{"compound": "C3H7N11O2", "space_group": "Cc", "method": "r2SCAN+rVV10", "V/N [Å^3/atom]": 9, "experiment": "volume = 9.58 Å³/atom (296 K, diffraction)"}
{"compound": "HfNiZn2", "space_group": "Cmcm", "method": "r²SCAN", "V/N [Å^3/atom]": 15}
{"compound": "anhydrous magnesium sulfate", "space_group": "Cmcm", "method": "r2SCAN+rVV10", "V/N [Å^3/atom]": 11, "experiment": "volume = 11.03 Å³/atom (300 K, diffraction)"}
{"compound": "Zr2RuSi2", "space_group": "Immm", "method": "MACE-MPA-0 (machine-learned potential)", "V/N [Å^3/atom]": 17}
{"compound": "H6Rb3Re", "space_group": "Fm-3m", "method": "AM05", "V/N [Å^3/atom]": 18}
{"compound": "C4TiW2Zr", "space_group": "P2/m", "method": "HISS", "V/N [Å^3/atom]": 11}
{"compound": "CdMgS2", "space_group": "Pmc2_1", "method": "GGA-PBEsol", "V/N [Å^3/atom]": 24}
{"compound": "Mn3Ni2O24P6Ti", "space_group": "P1", "method": "r2SCAN+U", "V/N [Å^3/atom]": 12}
{"compound": "Heusler AlCo2Nb", "method": "r2SCAN+rVV10", "V/N [Å^3/atom]": 13}
{"compound": "hanawaltite (Cl2Hg7O3)", "method": "HSE", "V/N [Å^3/atom]": 24, "experiment": "volume = 22.02 Å³/atom (diffraction)"}
{"compound": "FeMn2Zn", "space_group": "P4/mmm", "method": "BEEF-vdW", "V/N [Å^3/atom]": 12}
{"compound": "RhRuVZn", "space_group": "F-43m", "method": "r²SCAN", "V/N [Å^3/atom]": 13}
{"compound": "gamma-brass Cu9In4", "system": "at a pressure of 5 GPa", "method": "PET-OMAD-S (machine-learned potential)", "V/N [Å^3/atom]": 14}
{"compound": "Ga2MgO6Sn", "space_group": "R3", "method": "HSE", "V/N [Å^3/atom]": 10}
{"compound": "Ga2Al2Sn", "space_group": "P4/mbm", "method": "r²SCAN", "V/N [Å^3/atom]": 19}
{"compound": "CoNb4NiW2", "space_group": "R-3m", "method": "GGA-PBEsol", "V/N [Å^3/atom]": 15}